DFT results

Task: estimate the r2SCAN result for NdMoBO6 (P21/c, no. 14).
Answer: αh 6.84 and average LO phonon energy 52 meV

Task: estimate the r2SCAN result for Eu3Os4Ge13 (Pm-3n, no. 223).
Answer: V/N 19.0 Å³ per atom

Task: estimate the r2SCAN result for ZrVCu2Ge4 (P4mm, no. 99).
Answer: magnetic moment 0.01 μB per atom

Q: What does r2SCAN+SOC give for ordered Ba0.2Sr0.8Te (I4/mmm, no. 139)?
A: The thermopower S (undoped, a direction, 900 K) is -353 uV/K.

Q: What does r2SCAN shifted to the HSE06 gap give for LiBa3OsO6 (R-3c, no. 167)?
A: The direct absorption onset at α = 1 μm⁻¹ is 2.76 eV, the calculated absorption onset energy minus bandgap is 0.00 eV, the direct absorption onset at α = 10 μm⁻¹ is 2.87 eV, the optical absorption coefficient for vertical transitions at a wavelength of 589 nm is 0.00 per μm and the ideal solar cell efficiency for a 0.5 μm thick absorber with direct absorption only is 5.2 %.

Q: What does r2SCAN give for Ti3Te (Pm-3m, no. 221)?
A: The electric field gradient Vzz at Ti is -8.58 ×10²¹ V/m², the quadrupole asymmetry parameter for titanium is 0.04, the size of the Ti NMR quadrupolar coupling CQ is 51.3 MHz, the highest nuclear quadrupole resonance frequency of titanium is 11.0 MHz, the electric field gradient Vzz at Te is -0.11 ×10²¹ V/m² and the quadrupole asymmetry parameter for tellurium is 0.00.

Task: estimate the r2SCAN result for FeRh6Ga (C2/m, no. 12).
Answer: logarithmic volume derivative of the magnetic moment 0.83 and incompressibility K 241 GPa

Task: estimate the LDA result for Sn2PtS6 (P-3m1, no. 164).
Answer: electron effective mass 0.44 m_e

Task: estimate the r2SCAN+rVV10 shifted to the HSE06 gap result for C22H20N4O6 (P-1).
Answer: calculated absorption onset energy minus bandgap 0.14 eV, direct absorption onset at α = 10 μm⁻¹ 3.59 eV, optical absorption coefficient for vertical transitions at a wavelength of 589 nm 0.00 per μm and ideal solar cell efficiency for a 0.5 μm thick absorber with direct absorption only 1.4 %

Q: What does r2SCAN give for Zr4SiC2S (P-6m2, no. 187)?
A: The 4d-projected electron count per Zr site in the occupied bands is 2.9, the EF-referenced center of mass of the occupied Zr 4d partial DOS is -3.19 eV, the 3p-projected electron count per Si site in the occupied bands is 2.8, the EF-referenced center of mass of the occupied Si 3p partial DOS is -2.60 eV, the 2p-projected electron count per C site in the occupied bands is 3.3 and the EF-referenced center of mass of the occupied C 2p partial DOS is -3.39 eV.

Q: What does r2SCAN give for cubic perovskite AgZnF3?
A: The frequency-pressure slope of the highest phonon mode is 11.5 cm-1/GPa, the Grüneisen parameter of the highest-frequency mode is 2.36, the min. Grüneisen γ (modes ≥ 50 cm-1) is -1.5 and the modulus of volume elasticity is 99 GPa.

Q: What does r2SCAN+rVV10 give for the MgPdIn3 (10-1) surface (P21/c, no. 14)?
A: The specific surface energy is 0.80 J m⁻².

Task: estimate the HSE06+SOC result for holes in the valence band of BaPtTeO6 (P312, no. 149) (remark: The holes are so heavy that they may hop rather than move in bands, which the calculation assumes).
Answer: thermopower S with 1e+18 carriers/cm³ at room temperature 691 uV/K, thermopower S with 1e+19 carriers/cm³ at room temperature 493 uV/K, thermopower S with 1e+20 carriers/cm³ at room temperature 299 uV/K and thermopower S with 1e+21 carriers/cm³ at room temperature 135 uV/K

Task: estimate the r2SCAN result for LaMgIr4 (F-43m, no. 216).
Answer: mean atoms-in-molecules (AIM) charge on La 1.51 e, mean atoms-in-molecules (AIM) charge on Mg 1.64 e and mean atoms-in-molecules (AIM) charge on Ir -0.79 e

Q: What does r2SCAN give for TaNb6Mo (Cmmm, no. 65)?
A: The calculated band gap in the presence of spin-orbit coupling is 0.00 eV.

Task: estimate the r2SCAN result for Ti2Pd8Zn (C2/m, no. 12).
Answer: N_3d(EF) of Ti in states/(eV·Ti atom) 1.20, N_4d(EF) of Pd in states/(eV·Pd atom) 0.26 and N_3d(EF) of Zn in states/(eV·Zn atom) 0.009

Task: estimate the r2SCAN result for Ba2Co2As2N (P-1, no. 2).
Answer: logarithmic volume derivative of the magnetic moment 1.46 and incompressibility K 55.9 GPa

Q: What does r2SCAN give for Ta4NbV3 (Pmmm, no. 47)?
A: The calculated band gap is 0.00 eV.

Q: What does r2SCAN+rVV10 with HSE06 band edges give for a tetragonal SnO(001)/cubic SrTiO3(100) junction?
A: The hole barrier from SnO into SrTiO3 is 1.80 eV and the electron barrier from SrTiO3 into SnO is -1.29 eV.

Q: What does PET-OMat-S (machine-learned potential) give for Hf2TiW3C2 (P3m1)?
A: The E_form is -0.13 eV per atom.

Task: estimate the PET-OMat-S (machine-learned potential) result for HfSiC2 (P3m1, no. 156).
Answer: bulk modulus K 158 GPa

Q: What does r2SCAN+SOC give for AgInMoO5 (C2/c, no. 15)?
A: The valence-band spin splitting Δv is 0.00 meV, the valence-band spin-splitting coefficient α is 0.00 eV Å, the CB spin splitting is 0.00 meV and the coefficient α of the linear-in-k spin splitting in the conduction band is 0.00 eV Å.

Q: What does r2SCAN give for SrGeSeO6 (P312, no. 149)?
A: The maximum phonon frequency is 762 1/cm, the maximum longitudinal phonon frequency at the Gamma point is 762 1/cm, the mean phonon frequency is 413 1/cm, the ΘD from the first moment of the phonon DOS is 793 K, the width of the widest forbidden frequency range between phonon bands is 39 1/cm and the zero-point vibrational energy (ZPVE) is 76.9 meV per atom.

Task: estimate the r2SCAN with HSE06 band edges result for an iron atom occupying a magnesium lattice site (FeMg) in MgPdPt2O6 (Cmmm, no. 65) (μi fixed by the host's decomposition phases).
Answer: formation energy in the 0 charge state with the Fermi level at the valence band maximum 1.14 eV and formation energy in the -2 charge state with the Fermi level at the valence band maximum 6.12 eV

Q: What does r2SCAN+rVV10 shifted to the HSE06 gap give for Cu2CrSe4 (P-42m, no. 111)?
A: The calculated absorption onset energy minus bandgap is 0.61 eV, the direct absorption onset at α = 10 μm⁻¹ is 1.69 eV, the optical absorption coefficient for vertical transitions at a wavelength of 589 nm is 35 per μm and the ideal solar cell efficiency for a 0.5 μm thick absorber with direct absorption only is 15.2 %.

Task: estimate the HSE06 result for tungsten on the magnesium site (WMg) in double perovskite calcium magnesium tungstate.
Answer: (4+/3+) CTL above the VBM 3.45 eV, (4+/3+) CTL below the CBM 1.40 eV, (3+/2+) CTL above the VBM 3.72 eV, (3+/2+) CTL below the CBM 1.12 eV, (2+/+) CTL above the VBM 3.89 eV and (2+/+) CTL below the CBM 0.96 eV

Task: estimate the r2SCAN result for NbCo5 (F-43m, no. 216) (remark: metallic, and in good metals electrons carry most of the heat).
Answer: Pugh's ratio B/G 3.11, longitudinal speed of sound 5.73 km s⁻¹, speed of sound (transverse waves) 2.72 km s⁻¹, average sound velocity 3.06 km s⁻¹, Debye temperature 398 K and minimum phonon thermal conductivity 1.2 W/m-K

Experimentally, unstrained SiC (R3m) has a volume of 10.33 Å³/atom (diffraction).
Q: What does PBEsol give for 21H-silicon carbide (+1.5% biaxial strain parallel to (0001))?
A: The V/N is 10.6 Å³ per atom.

Q: What does PET-OMat-S (machine-learned potential) give for Ag2In2S3Te (C2)?
A: The V/N is 27.4 Å³ per atom.

Task: estimate the r2SCAN result for Ni3Sn4 on AlP(001).
Answer: interface energy per unit area 1.12 J m⁻²

Task: estimate the r2SCAN result for Sc6BiSb3As2 (C2/m, no. 12).
Answer: calculated band gap in the presence of spin-orbit coupling 0.00 eV

Task: estimate the r2SCAN+rVV10 result for In4GeSe4 (Pa-3, no. 205).
Answer: dE_g/dP 57.2 meV/GPa, calculated dE_g/d ln V -1.90 eV, calculated volume deformation potential of the minimum direct band gap -1.90 eV and incompressibility K 33.2 GPa